Simulation summary

Experimentally, unstrained Sr3NSb (Pm-3m) has a band gap of 1.15 eV (powder, diffuse reflectance). Within r2SCAN meta-GGA, antiperovskite Sr3NSb (space group Pm-3m, #221) (-3% biaxial strain in the (001) plane) is found to have a computed electronic band gap of 0.25 eV. Hf3P2S3 (space group Pnma, #62) was studied in a learned potential, on a structure that the potential relaxed and DFT didn't, where its volume after relaxation with a machine-learning interatomic potential instead of DFT equals 18.02 Å^3/atom, its MLIP formation energy (MLIP-relaxed structure, no DFT relaxation) equals -1.398 eV per atom and its ΔE_MLIP vs. competing phases (MLIP-relaxed, not DFT-relaxed) equals 187 meV atom⁻¹.